formula	symmetry	case	method	remark	result	lab value
Sc6C2S	P-31m	-	DFT (r2SCAN)	-	colour parameter L* 61; color coordinate a* 4; b* (CIELAB color) 0.00; C* value in CIELAB color space 4	-
RuV2	I4/mmm	-	revTPSS	-	N(E) within ~0.2 eV of EF 0.717 states/eV per atom; average vF 4.241 10⁵ m/s	-
NiO9Sr3Ta2	P-3m1	-	r2SCAN+U	-	Ni-projected spin moment magnitude from a calculation with spin-orbit coupling 1.71 Bohr magnetons	-
K3F2Br	Immm	-	SevenNet-0 (machine-learned potential)	-	cell volume per atom 26.5 Å³ per atom	-
CaRu2As2	I4/mmm	-	DFT (r2SCAN)	-	zz component of the Ca electric-field-gradient tensor in its principal axis system -2.04 ×10²¹ V/m²; asymmetry parameter of the electric field gradient at Ca 0.00; size of the Ca NMR quadrupolar coupling CQ 2.01 MHz; highest NQR transition frequency for Ca 0.430 MHz; zz component of the Ru electric-field-gradient tensor in its principal axis system 1.66 ×10²¹ V/m²; asymmetry parameter of the electric field gradient at Ru 0.00	-
Co3Ni	Pmmn	-	DFT (r2SCAN)	-	heat of formation -0.01 eV atom⁻¹	-
H3Se2	P1	3 GPa	r2SCAN+D3(BJ)	-	electron effective mass 0.32 mₑ	-
As2BaFe2	I4/mmm	-	DFT (r2SCAN)	-	d ln μ/d ln V of the magnetic moment μ 0.45; bulk modulus 59.3 GPa	bulk modulus = 65.7 GPa (tetragonal ThCr2Si2-type, 300 K, high-pressure synchrotron powder XRD)
ordered BeGe0.5Si0.5P2	I-4	aluminum-on-germanium substitution	hybrid DFT (HSE06)	-	charge-state transition level (0/−1) referenced to the VBM 0.06 eV; charge-state transition level (0/−1) under the CBM 1.52 eV	-
AlIrNiTa	F-43m	-	DFT (r2SCAN)	-	μ_Ta 0.15 Bohr magnetons; μ_Ni 0.52 Bohr magnetons; μ_Ir 0.13 Bohr magnetons	-
a-Se52As48	-	-	r2SCAN+rVV10	a learned potential made the glass; this method failed its lab check; its conductivities tend to be low	diffuson thermal conductivity (Allen-Feldman) at 300 K 0.154 W m⁻¹ K⁻¹; thermal diffusivity coefficient at 300 K 0.112 mm²/s	-
tetragonal CoSn2(101)/tetragonal Ba2PbO4(001) contact	-	-	r2SCAN+rVV10 with HSE06 band edges	this method failed a lab check: a barrier's change between two metals on one substrate	n-type SBH -0.113 eV; p-type SBH 2.52 eV	-
GdO2Rb	R-3m	-	DFT (r2SCAN)	-	paramagnetic Curie temperature θp -24 K	-
C10H11N3O5	P-1	-	hybrid DFT (HSE06)	-	calculated smallest direct gap 3.27 eV; calculated electronic band gap Eg with SOC included 3.26 eV	-
La6RhSe5	C2/m	-	r2SCAN+rVV10	-	number of electrons in occupied 4p states per Se atom 4.5; centre of gravity of the occupied Se 4p states with respect to the Fermi energy -4.17 eV	-
In2ScY	Pmmm	-	DFT (r2SCAN)	-	11 component of the elastic stiffness tensor in Voigt notation 84.8 GPa; 12 component of the elastic stiffness tensor in Voigt notation 56.8 GPa; 13 component of the elastic stiffness tensor in Voigt notation 51.2 GPa; 22 component of the elastic stiffness tensor in Voigt notation 91.3 GPa; 23 component of the elastic stiffness tensor in Voigt notation 57.5 GPa; 33 component of the elastic stiffness tensor in Voigt notation 87.9 GPa	-